{"formula": "Zr4O", "sg": "R-3", "xc": "PBEsol", "rigidity modulus [GPa]": 57, "tensile modulus [GPa]": 150}
{"formula": "rutile NiF2", "sg": "P42/mnm", "measured": "band gap = 9.0 eV", "xc": "PBE", "calculated minimum direct energy gap [eV]": 1.39}
{"formula": "Tl2CdSnTe4", "sg": "I-42m", "xc": "r²SCAN and r²SCAN+rVV10", "static relative permittivity": 28.3}
{"formula": "CsCaScF6", "sg": "P-6", "xc": "PBEsol", "minimum optical phonon frequency ω_min at the Γ point (imaginary modes negative) [cm-1]": 67.86, "mean clamped-ion dielectric constant": 2.798, "polarization-averaged long-wavelength refractive index": 1.673, "signed birefringence (nε − nω)": 0.073}
{"formula": "IrCoSi4", "sg": "R-3m", "xc": "r²SCAN", "volume per atom [Å^3/atom]": 13.9}
{"formula": "Sc8N5", "sg": "R-3m", "case": "spin-orbit: if heavy", "xc": "r²SCAN with the coupling to phonons", "r2SCAN electronic specific heat coefficient γ, including any spin-orbit correction [mJ/(mol K²)]": 20.32}
{"formula": "chalcostibite CuSbS2", "sg": "Pnma", "case": "on the r2SCAN+rVV10 structure", "measured": "smallest direct gap = 1.6 eV (300 K, optical absorption)", "xc": "HSE06", "calculated minimum direct energy gap [eV]": 1.68}
{"formula": "La4PdO7", "sg": "C2/m", "case": "free carriers (electrons)", "xc": "r²SCAN + spin-orbit coupling", "remark": "The undoped crystal's own electrons and holes change the coefficient by 10 μV/K or more up to 10¹⁸ per cm³ at 600 K and up to 10¹⁹ at 900 K, and the second set's often at heavier doping and lower temperature too. Those values hang on the gap, and on giving electrons and holes the same relaxation time. r2SCAN usually makes a gap too narrow. HSE06 gives these bands a gap of 2.17 eV", "Seebeck coefficient S at T = 600 K and doping concentration 1e+18 cm⁻³ [μV K⁻¹]": -580, "Seebeck coefficient S at T = 600 K and doping concentration 1e+19 cm⁻³ [μV K⁻¹]": -422, "Seebeck coefficient S at T = 600 K and doping concentration 1e+20 cm⁻³ [μV K⁻¹]": -228, "Seebeck coefficient S at T = 600 K and doping concentration 1e+21 cm⁻³ [μV K⁻¹]": -61}
{"formula": "Pr2(CN2)NBr", "sg": "Cmmm", "xc": "r²SCAN", "remark": "4f levels left out", "hull distance [meV atom⁻¹]": 0.0, "crystal density [g/cm3]": 5.39}
{"formula": "LaTiN2", "sg": "P4/nmm", "xc": "r²SCAN", "Drude plasma frequency [eV]": 3.63, "√⟨v_F²⟩ [×10⁵ m/s]": 4.71, "ρλ [×10⁻¹⁶ Ω m²]": 18.0, "lowest plasma frequency ωp [eV]": 3.38, "max. plasma freq. [eV]": 3.76, "resistivity scaling figure of merit ρλ for the best axis [×10⁻¹⁶ Ω m²]": 16.9}
{"formula": "Al2Cr4Se9", "sg": "P-3c1", "xc": "r²SCAN shifted to the HSE06 gap", "calculated E_onset − Eg [eV]": 0.56, "direct optical absorption onset E_onset at 10 μm⁻¹ [eV]": 1.59, "direct contribution to the absorption coefficient at 589 nm [per μm]": 25, "ideal solar cell efficiency for a 0.5 μm thick absorber with direct absorption only [%]": 15.1}
{"formula": "C12H16CaK2N12O16", "sg": "C2/m", "xc": "r²SCAN+rVV10", "main component Vzz of the EFG tensor at K [×10²¹ V/m²]": 0.51, "EFG asymmetry parameter η at the K site": 0.62, "abs(CQ) for K [MHz]": 0.740, "highest K NQR frequency [MHz]": 0.393, "main component Vzz of the EFG tensor at Ca [×10²¹ V/m²]": 1.82, "EFG asymmetry parameter η at the Ca site": 0.11}
{"formula": "Lu2O2Te", "sg": "Amm2", "xc": "r²SCAN", "static permittivity εs in the screened Coulomb potential of a point charge": 15.6}
{"formula": "RhPt", "sg": "Pmmn", "xc": "r²SCAN", "Re εr at 633 nm wavelength": -32, "optical dielectric constant (imaginary part, 633 nm)": 27}
{"formula": "Rb4Fe2S5", "sg": "P-1", "case": "neutral Fe vacancy (site 2 of 2), 44-atom cell, from the pure elements", "xc": "PBEsol", "remark": "not the ground state", "E_f [eV]": 1.78}
{"formula": "BaGeTeO6", "sg": "P-6c2", "case": "Al on Ge's site, in the growth that favours it most", "xc": "r²SCAN with HSE06 band edges", "remark": "further charges may be stable", "defect formation energy at the valence band maximum (q = +1) [eV]": 1.43, "defect formation energy at the valence band maximum (q = 0) [eV]": 1.08, "defect formation energy at the valence band maximum (q = -1) [eV]": 2.90}
{"formula": "Nb11W5", "sg": "Pm-3m", "xc": "r²SCAN", "bulk modulus B0 [GPa]": 214}
{"formula": "Ba2Mg3In", "sg": "R-3m", "case": "on the lattice of Ba2Mg3Al", "xc": "HSE06", "minimum optical phonon frequency ω_min at the Γ point (imaginary modes negative) [cm-1]": 79.78}
{"formula": "CrCoB", "sg": "Pnma", "xc": "r²SCAN", "abs(CQ) for Co [MHz]": 24.7, "highest Co NQR frequency [MHz]": 4.92, "main component Vzz of the EFG tensor at B [×10²¹ V/m²]": 0.40, "EFG asymmetry parameter η at the B site": 0.45, "abs(CQ) for B [MHz]": 0.388, "highest B NQR frequency [MHz]": 0.200}
{"formula": "Bi5Ru2O12", "sg": "C2/m", "xc": "r²SCAN", "calculated minimum direct energy gap [eV]": 0.78}
{"formula": "InSiP", "sg": "R3m", "xc": "r²SCAN", "remark": "without LO-TO splitting", "top zone-centre optical mode [cm-1]": 468}
{"formula": "In7Sn3", "sg": "C2/m", "xc": "vdW-DF-cx", "near-Fermi-level density of states (DOS, window half-width ≈ 0.2 eV) [states/eV per atom]": 0.487}
{"formula": "Te", "sg": "P3121", "case": "+3% shear strain between [0001] and [1-100]", "measured": "unstrained Te (P3221): highest zone-centre phonon = 142 cm⁻¹ (Raman)", "xc": "r²SCAN", "remark": "without LO-TO splitting", "top zone-centre optical mode [cm-1]": 145}
{"formula": "C9H9N3O5", "sg": "P21", "xc": "r²SCAN+rVV10", "hull distance [meV atom⁻¹]": 440, "atomization energy per atom [eV atom⁻¹]": 4.77, "crystal density [g/cm3]": 1.68}
{"formula": "InAl2P3", "sg": "Cc", "case": "at 300 K", "xc": "r²SCAN", "frequency at 50% cumulative lattice thermal conductivity for 100 nm grains [cm-1]": 83, "frequency at 90% cumulative lattice thermal conductivity for 100 nm grains [cm-1]": 214}
{"formula": "MgAu2Sn", "sg": "P4/mmm", "case": "neutral B interstitial, 32-atom cell, from the pure elements", "xc": "PBEsol", "E_f [eV]": 2.26}
{"formula": "Tl2TiO3 (101) surface", "sg": "Pnma", "xc": "r²SCAN", "adsorption energy of intact H2 (r²SCAN) [eV]": -0.09}
{"formula": "WIr2Zn (001) surface", "sg": "P4/mmm", "case": "slab: large", "xc": "the study of adsorption in HSE06+D4 (starting from r²SCAN's structures)", "ΔE_ads(NH3) at the HSE06-D4 level [eV]": -1.15}
{"formula": "C7H6AgF3N4O3S", "sg": "P21", "xc": "r²SCAN+rVV10", "crystal density [g/cm3]": 2.38}
{"formula": "2D heterostructure Sb2Te3/ZrNCl", "xc": "r²SCAN+rVV10 with HSE06 band edges", "conduction band step from ZrNCl to Sb2Te3 [eV]": 0.069}
{"formula": "SrIrSi3", "sg": "I4mm", "xc": "r²SCAN", "main component Vzz of the EFG tensor at Sr [×10²¹ V/m²]": 2.11, "EFG asymmetry parameter η at the Sr site": 0.00, "abs(CQ) for Sr [MHz]": 15.6, "highest Sr NQR frequency [MHz]": 2.59}
{"formula": "NH4ZrSnF7", "sg": "Pmna", "xc": "r²SCAN shifted to the HSE06 gap", "refractive index at 589 nm for light polarized along a": 1.64, "refractive index nb at 589 nm": 1.64, "refractive index nc at 589 nm": 1.66}